Calculated properties

Al5GdLu2O12 (space group I4_1/acd) by an estimate of Ce³⁺'s light (PBEsol ΔSCF and a learned potential's force constants) -> estimated Stokes shift for trivalent cerium 0.18 eV, predicted full width at half maximum of each of the two Ce³⁺ emission sub-bands at 300 K 180 meV
B2Gd2GeO8 (space group P2_1/c) by an estimate of Ce³⁺'s light (r2SCAN+U ΔSCF and a learned potential's force constants) -> estimated Stokes shift for trivalent cerium 0.56 eV, predicted full width at half maximum of each of the two Ce³⁺ emission sub-bands at 300 K 301 meV
Al2Mg2N4Sr (space group P4/m) by an estimate of Ce³⁺'s light (PBEsol ΔSCF and a learned potential's force constants) -> estimated Stokes shift for trivalent cerium 0.17 eV, predicted full width at half maximum of each of the two Ce³⁺ emission sub-bands at 300 K 177 meV
Al2CaO4 (space group P4_122) by an estimate of Ce³⁺'s light (r2SCAN+U ΔSCF and a learned potential's force constants) -> estimated Stokes shift for trivalent cerium 0.37 eV, predicted full width at half maximum of each of the two Ce³⁺ emission sub-bands at 300 K 258 meV
BO3Y (space group R-3c) by an estimate of Ce³⁺'s light (PBEsol ΔSCF and a learned potential's force constants) -> estimated Stokes shift for trivalent cerium 0.15 eV, predicted full width at half maximum of each of the two Ce³⁺ emission sub-bands at 300 K 167 meV
F8SrY2 (space group C2/m) by an estimate of Ce³⁺'s light (PBEsol ΔSCF and a learned potential's force constants) -> estimated Stokes shift for trivalent cerium 0.16 eV, predicted full width at half maximum of each of the two Ce³⁺ emission sub-bands at 300 K 162 meV
Al5Lu3O12 garnet by an estimate of Ce³⁺'s light (r2SCAN+U ΔSCF and a learned potential's force constants) -> estimated Stokes shift for trivalent cerium 0.23 eV, predicted full width at half maximum of each of the two Ce³⁺ emission sub-bands at 300 K 207 meV
Ca2Cl2Se (space group P-3m1) by an estimate of Ce³⁺'s light (PBEsol ΔSCF and a learned potential's force constants) -> estimated Stokes shift for trivalent cerium 0.29 eV, predicted full width at half maximum of each of the two Ce³⁺ emission sub-bands at 300 K 207 meV
Rb2Y3BO4N2 (space group R-3m) by an estimate of Ce³⁺'s light (PBEsol ΔSCF and a learned potential's force constants) -> estimated Stokes shift for trivalent cerium 0.26 eV, predicted full width at half maximum of each of the two Ce³⁺ emission sub-bands at 300 K 218 meV
N4O3Si3Y2 (space group P2_1) by an estimate of Ce³⁺'s light (r2SCAN+U ΔSCF and a learned potential's force constants) -> estimated Stokes shift for trivalent cerium 0.22 eV, predicted full width at half maximum of each of the two Ce³⁺ emission sub-bands at 300 K 200 meV
SrSCl (space group Immm) by an estimate of Ce³⁺'s light (r2SCAN+U ΔSCF and a learned potential's force constants) -> estimated Stokes shift for trivalent cerium 0.17 eV, predicted full width at half maximum of each of the two Ce³⁺ emission sub-bands at 300 K 163 meV
CaN2Si (space group I-42d) by an estimate of Ce³⁺'s light (PBEsol ΔSCF and a learned potential's force constants) -> estimated Stokes shift for trivalent cerium 0.20 eV, predicted full width at half maximum of each of the two Ce³⁺ emission sub-bands at 300 K 180 meV
CaLaMgN4P (space group I-4) by an estimate of Ce³⁺'s light (PBEsol ΔSCF and a learned potential's force constants) -> estimated Stokes shift for trivalent cerium 0.32 eV, predicted full width at half maximum of each of the two Ce³⁺ emission sub-bands at 300 K 224 meV
La2MgSnO6 (space group R-3) by an estimate of Ce³⁺'s light (PBEsol ΔSCF and a learned potential's force constants) -> estimated Stokes shift for trivalent cerium 0.24 eV, predicted full width at half maximum of each of the two Ce³⁺ emission sub-bands at 300 K 199 meV
BrLaO (space group P4/nmm) by an estimate of Ce³⁺'s light (r2SCAN+U ΔSCF and a learned potential's force constants) -> estimated Stokes shift for trivalent cerium 0.53 eV, predicted full width at half maximum of each of the two Ce³⁺ emission sub-bands at 300 K 287 meV
NaLuS2 (space group R-3m) by an estimate of Ce³⁺'s light (PBEsol ΔSCF and a learned potential's force constants) -> estimated Stokes shift for trivalent cerium 0.18 eV, predicted full width at half maximum of each of the two Ce³⁺ emission sub-bands at 300 K 171 meV
pyrochlore Hf2La2O7 (space group Fd-3m) by an estimate of Ce³⁺'s light (r2SCAN+U ΔSCF and a learned potential's force constants) -> estimated Stokes shift for trivalent cerium 0.15 eV, predicted full width at half maximum of each of the two Ce³⁺ emission sub-bands at 300 K 155 meV